DFT results

HSE06 gives Ag₂K₂S₄Ti in #21 a calculated Eg^dir of 2.85 eV and a calculated band gap in the presence of spin-orbit coupling of 2.41 eV.
HSE06 gives In₂Mg₂O₅ in #63 a calculated Eg^dir of 3.75 eV, a crystallographic density Dx of 6.02 g/cc and a decomposition energy ΔEd (compound minus competing phases) of 92 meV/atom.
HSE06 gives silica in #137 a calculated Eg^dir of 6.78 eV. In the lab, SiO2 (P42/mnm) shows an optical gap of 8.75 eV (single crystal, 290 K, optical absorption threshold).
HSE06 predicts that KTlIn2I4 in P2/m has a calculated Eg^dir of 2.25 eV, a calculated band gap in the presence of spin-orbit coupling of 1.99 eV and a calculated Eg^dir (with SOC) of 1.99 eV.